RuNi3 in Pm-3m, No. 221
functional: GGA-PBEsol
volume: 11 A^3/atom

CaYCuS3 in Pnma, No. 62
functional: r²SCAN
volume: 21 A^3/atom

RbLiWO4 in I-4, No. 82
functional: LDA
volume: 17 A^3/atom

Cs2MgH4 in I4/mmm
functional: r²SCAN
volume: 20 A^3/atom
experiment: Cs2MgH4 (Pnma): volume 23.59 Å³/atom (diffraction)

Mg3TiWN5 in Cm, No. 8
functional: r²SCAN
volume: 10 A^3/atom

Ni8Zn in I4/mmm, -1% uniaxial strain along [110]
functional: GGA-PBEsol
volume: 11 A^3/atom

Ni3PdSi4 in P2_1/m, No. 11
functional: r²SCAN
volume: 13 A^3/atom

C6H12Cl2HgN4S3 in P-1, No. 2
functional: HSE06+D3
volume: 12 A^3/atom

CsLiHgTe2 in I-4m2, No. 119
functional: r²SCAN+rVV10
volume: 33 A^3/atom

Zr8Pt2AgAu in I4/mmm, No. 139, biaxially strained by -0.8% in the (100) plane
functional: MACE-MPA-0 (machine-learned potential)
volume: 20 A^3/atom

CaMgNi in Pnma
functional: r²SCAN
volume: 21 A^3/atom

Fr2SbAs2 in C2/m, No. 12
functional: r²SCAN
volume: 46 A^3/atom